[r²SCAN+rVV10] IrGa₂ in Cmcm: E_form = -0.50 eV/atom
[DFT (r2SCAN)] YZr3Al8 in P3m1: E_form = -0.58 eV/atom
[DFT (r2SCAN)] Mg15Mn in P-6m2: E_form = 0.02 eV/atom
[DFT (r2SCAN)] Mg₈Ag₂Sn in Imm2: E_form = -0.10 eV/atom
[r²SCAN+rVV10] TaTe₃ in P2₁/m: E_form = -0.33 eV/atom
[r²SCAN+rVV10] Rb₂OsO₂Br₄ in I4/mmm: E_form = -1.26 eV/atom
[optB86b-vdW] spinel Tm₂CdS₄: E_form = -1.75 eV/atom
[DFT (r2SCAN)] Ca₂CuP in Amm2: E_form = -0.77 eV/atom
[DFT (r2SCAN)] MnRuAs in P4/nmm: E_form = -0.35 eV/atom
[r²SCAN+rVV10] C₁₈H₁₈O₄ in P-1: E_form = -0.20 eV/atom
[DFT (r2SCAN)] Fe₃Mo₃Pt₂ in R32 (remark: doubtful: it relaxed to a cell whose proportions differ from the given one's by over 8%): E_form = 0.01 eV/atom
[PET-MAD-S 1.6 (machine-learned potential)] Ag₂SnF₆ in P-31m: E_form = -2.07 eV/atom
[r²SCAN+rVV10] AlSe in P63/mmc: E_form = -0.82 eV/atom
[MS2] Ce₃Al in P6₃/mmc: E_form = -0.18 eV/atom; vs measured: formation enthalpy -108 kJ/mol (powder, 300 K, direct isoperibol calorimetry)
[DFT (r2SCAN)] Ag₂Bi₂PdO₆ in C2/m: E_form = -0.65 eV/atom
[DFT (r2SCAN)] fully lithiated graphite (LiC₆): E_form = -0.03 eV/atom
[r²SCAN+rVV10] InGa₂Se₄ in P-42m: E_form = -0.55 eV/atom
[r²SCAN+rVV10] PtSn₂Bi₂Se₂ in C2/m: E_form = -0.30 eV/atom
[DFT-PBE] NbS2Cl2 in C2/m (remark: it relaxed far from the starting structure): E_form = -1.06 eV/atom
[PET-MAD-S 1.6 (machine-learned potential)] ordered In₀.₅Ga₀.₂₅Al₀.₂₅Te in C2: E_form = -0.38 eV/atom
[PET-OMat-S (machine-learned potential)] VW3C2N2 in P3m1: E_form = -0.34 eV/atom
[DFT (LDA)] lanthanum cobalt oxide in R-3c (remark: doubtful: it includes the strain energy of another functional's geometry): E_form = -2.54 eV/atom; vs measured: formation enthalpy -1232 kJ/mol (powder, 298.15 K, acid solution calorimetry)
[hybrid DFT (HSE06)] Li₄NbO₅ in P-1: E_form = -2.18 eV/atom
[DFT (r2SCAN)] AgScF4 in Cmmm: E_form = -3.16 eV/atom
[hybrid DFT (HSE06)] Zn₈PtSc₁₅O₃₂ in C2/m: E_form = -2.92 eV/atom
[r²SCAN+rVV10] Rb₂MnTe₂ in Ibam: E_form = -1.08 eV/atom
[PET-OMat (a learned potential that was trained on PBE), at its own relaxed structure and not DFT's] B1 cerium mononitride: E_form = -1.50 eV/atom; vs measured: formation enthalpy -78.2 kcal/mol, or -1.7 eV/atom (298 K)
[DFT (r2SCAN)] MgTaPt2 in Pmm2: E_form = -0.76 eV/atom
[DFT (r2SCAN)] Ni₄IrSn in C2/m: E_form = -0.03 eV/atom
[PET-OMAD-S (machine-learned potential)] CaPdCuGa in R3m: E_form = -0.48 eV/atom
[DFT-PBEsol] CaAg₂P in Cm: E_form = -0.36 eV/atom
[DFT (r2SCAN)] ytterbium dodecaboride in Fm-3m: E_form = -0.23 eV/atom